Simulation summary

berndtite (SnS2) (P-3m1), missing Sn atom (VSn)
functional: r2SCAN+rVV10 with HSE06 band edges
zero-phonon line (ZPL) for hole capture at q = +1: 1.41 eV
avg. phonon energy (h⁺ capture at q = +1): 17 meV

pyrochlore Y2V2O7
functional: DFT-r2SCAN
cell length a: 9.996 Å
measured: a = 10.014 Å (X-ray diffraction)